Experiment gives TiTe2 (hexagonal, P-3m1, Z = 1) a conventional cell volume of 81.16 Å³.

Experiments find that Cs2TcF6 (P-3m1, Z = 1, 200 K, diffraction) has a conventional cell volume of 167.9 Å³.

Experiment gives Na3MoCl6 (P-31c, Z = 2, 293 K, diffraction) a conventional cell volume of 501 Å³.

Experiment gives Zn (hcp, P63/mmc, 2 atoms per cell) a conventional cell volume of 30.25 Å³.

Experiments find that BeS (zincblende, F-43m, Z = 4, 298 K) has a conventional cell volume of 114.1 Å³.

Experiments find that NdAlO3 (trigonal, R-3c, hexagonal axes, Z = 6) has a conventional cell volume of 320.9 Å³.

Experiment gives Ir (Fm-3m, 4 atoms per cell) a conventional cell volume of 56.6 Å³.

Experiments find that H5PbC4S2N (P-1, 26 atoms per cell, diffraction) has a conventional cell volume of 330.3 Å³.